{"formula": "1T-LiTiS2", "sg": "P-3m1, trigonal", "xc": "DFT (r2SCAN)", "cell volume per atom [Å³ per atom]": 15.9, "measured": "volume 16.03 Å³/atom (diffraction)"}
{"formula": "CsCl-type LuCd", "xc": "DFT (PBEsol)", "cell volume per atom [Å³ per atom]": 23.6}
{"formula": "SrCaPt", "sg": "Pnma", "xc": "hybrid DFT (HSE06)", "calculated electronic band gap [eV]": 0.00}
{"formula": "AuInPb", "sg": "R-3m, rhombohedral", "xc": "DFT (r2SCAN)", "density [g cm⁻³]": 11.01, "cohesive energy Ec [eV/atom]": 3.04, "N(EF) [per eV per atom]": 0.37}
{"formula": "CdSc2O4", "sg": "Fd-3m, cubic", "xc": "DFT (r2SCAN)", "calculated electronic band gap [eV]": 3.44}
{"formula": "B3 ZnO", "case": "under an applied pressure of 12 GPa", "xc": "DFT (PBE)", "directionally averaged hole effective mass (harmonic mean) [m0]": 0.422, "measured": "ZnO (P63mc) at ambient pressure: hole mass 0.59 m_e (overall value)"}
{"formula": "Ta3TeI4Br3", "sg": "P3m1, trigonal", "xc": "r2SCAN+rVV10", "magnetic moment [μ_B/atom]": 0.00}
{"formula": "Ba4AlSi3", "sg": "C2/m, monoclinic", "xc": "DFT (r2SCAN)", "remark": "the magnetic order is undecided", "maximum magnetic moment on an individual atom [μ_B]": 0.05, "magnetic polarization J [T]": 0.02, "magnitude of the spin polarization at the Fermi level [%]": 20}
{"formula": "Sc3SnC", "sg": "Pm-3m", "xc": "r2SCAN+rVV10", "cell volume per atom [Å³ per atom]": 18.4}
{"formula": "CaZrAsN", "sg": "P4/nmm, tetragonal", "xc": "DFT (r2SCAN)", "density [g cm⁻³]": 4.78, "decomposition energy ΔEd (compound minus competing phases) [meV per atom]": 643, "cohesive energy Ec [eV/atom]": 4.83}
{"formula": "NaDyTi2O6", "sg": "Pmn2_1, orthorhombic", "xc": "DFT (r2SCAN)", "cell volume per atom [Å³ per atom]": 10.9}
{"formula": "Ba2ThSnO6", "sg": "R-3, rhombohedral", "xc": "DFT (r2SCAN)", "formation energy per atom [eV/atom]": -3.06}
{"formula": "CsCu2Br3", "sg": "Cmcm, orthorhombic", "xc": "hybrid DFT (HSE06)", "calculated smallest valence-to-conduction band separation at the same k-point [eV]": 3.08, "measured": "optical gap 3.89 eV (powder, photoluminescence excitation peak at room temperature)"}
{"formula": "cubic ScF3", "xc": "AM05", "remark": "doubtful", "directionally averaged hole effective mass (harmonic mean) [m0]": 3.722}
{"formula": "Na4LiTe3", "sg": "I4/mcm, tetragonal", "xc": "r2SCAN+rVV10", "density [g cm⁻³]": 3.82, "decomposition energy ΔEd (compound minus competing phases) [meV per atom]": 17, "cohesive energy Ec [eV/atom]": 2.75, "N(EF) [per eV per atom]": 0.18}
{"formula": "Sr7Ge2Te2S7", "sg": "P3m1, trigonal", "xc": "hybrid DFT (HSE06)", "calculated electronic band gap [eV]": 1.09}
{"formula": "CdTe", "sg": "Pm-3n", "xc": "r2SCAN+rVV10", "B0 [GPa]": 33, "measured": "CdTe (4-coordinated): bulk modulus 42 GPa"}
{"formula": "Bi6Te6Se2S", "case": "two-dimensional structure", "xc": "PET-OMAD-S (machine-learned potential)", "formation energy per atom [eV/atom]": -0.28}
{"formula": "FeAuSe2", "sg": "I-42d, tetragonal", "xc": "r2SCAN+rVV10", "DOS effective mass of electrons mde [m0]": 1.66, "effective electron mass mn* in the direction of lowest mass [m0]": 0.92, "maximum directional electron effective mass [m0]": 5.19, "interband spacing to the next-higher band at the electron band edge [eV]": 0.67, "hole density-of-states effective mass [m0]": 1.45, "hole effective mass in the lightest direction [m0]": 0.57}
{"formula": "RbFeBrCl2", "sg": "Ibam, orthorhombic", "case": "transition: Néel", "xc": "r2SCAN fit to orders", "T_N^MF (total-energy mapping) [K]": 325, "Curie-Weiss temperature from energy mapping [K]": -397, "magnon band width W_mag (fit to spin configurations) [meV]": 43, "magnon velocity from energy mapping [km s⁻¹]": 20.7}
{"formula": "Ti5P3H", "sg": "P6_3/mcm, hexagonal", "xc": "DFT (r2SCAN)", "density [g cm⁻³]": 4.80, "decomposition energy ΔEd (compound minus competing phases) [meV per atom]": 26, "cohesive energy Ec [eV/atom]": 5.12, "N(EF) [per eV per atom]": 0.60}
{"formula": "YMg", "sg": "Pm-3m, cubic", "case": "at the lattice parameters of YZn", "xc": "DFT (PBEsol)", "room-temperature resistivity [micro-ohm cm]": 38.9}
{"formula": "beta-HfNBr", "sg": "R-3m", "case": "sheet, 2 layers", "xc": "DFT (LDA)", "cleaving energy [J/m^2]": 0.16}
{"formula": "rhombohedral Al4C3", "sg": "R-3m, rhombohedral", "case": "under an applied pressure of 5 GPa", "xc": "DFT (PBEsol)", "remark": "without LO-TO splitting", "highest-frequency Γ mode without LO–TO splitting [cm⁻¹]": 887, "measured": "Al4C3 (R-3m): highest zone-centre phonon 864 cm⁻¹ (the highest of six Raman-active modes, at room temperature, by Raman spectroscopy, on a powder)"}
{"formula": "CoAlV2O8", "sg": "Cm, monoclinic", "xc": "DFT (r2SCAN)", "calculated electronic band gap [eV]": 1.50}
{"formula": "KCuZrSe3", "sg": "Cmcm", "xc": "r2SCAN, of the electrons alone, at long wavelengths", "optical anisotropy Δn": 1.130}
{"formula": "MgZn2SeTe2", "sg": "I-4m2, tetragonal", "xc": "DFT (PBEsol)", "wavenumber of the lowest-lying optical phonon at the Brillouin zone centre (negative if imaginary) [cm⁻¹]": 46.00, "mean electronic dielectric constant ε∞": 7.386, "lattice thermal conductivity (κxx + κyy + κzz)/3 at 300 K [W m-1 K-1]": 6.981, "in-plane (⊥ c) lattice thermal conductivity at 300 K [W m-1 K-1]": 8.059, "average κL at 300 K (isotopically pure) [W m-1 K-1]": 7.181, "long-wavelength refractive index n∞ averaged over polarisation directions": 2.718}
{"formula": "ThRhBi", "sg": "F-43m", "xc": "hybrid DFT (HSE06)", "calculated electronic band gap [eV]": 1.02}
{"formula": "D022-TiGa3", "xc": "DFT (PBE)", "calculated electronic band gap [eV]": 0.00, "measured": "band gap 0 eV (tetragonal, a metal, no gap)"}
{"formula": "UGeTe", "sg": "P2_1/m, monoclinic", "xc": "DFT (r2SCAN)", "maximum magnetic moment on an individual atom [μ_B]": 2.38, "magnetic polarization J [T]": 0.00, "magnitude of the spin polarization at the Fermi level [%]": 0.0, "energy change from FM to the most stable non-FM ordering [meV per magnetic atom]": -17, "measured": "UGeTe (I4/mmm): ordered moment 1.5 μB (for U, 4 K, neutron powder diffraction)"}
{"formula": "B2 AgCd", "case": "[111] axis strained by +2.4%, remaining dimensions unchanged", "xc": "DFT (r2SCAN)", "calculated electronic band gap [eV]": 0.00, "measured": "unstrained AgCd (Pm-3m): band gap 0 eV (metallic, no gap)"}
{"formula": "SnGeBi4S8", "sg": "C2/m", "case": "sheet, 1 layer", "xc": "rVV10", "cleaving energy [J/m^2]": 0.36}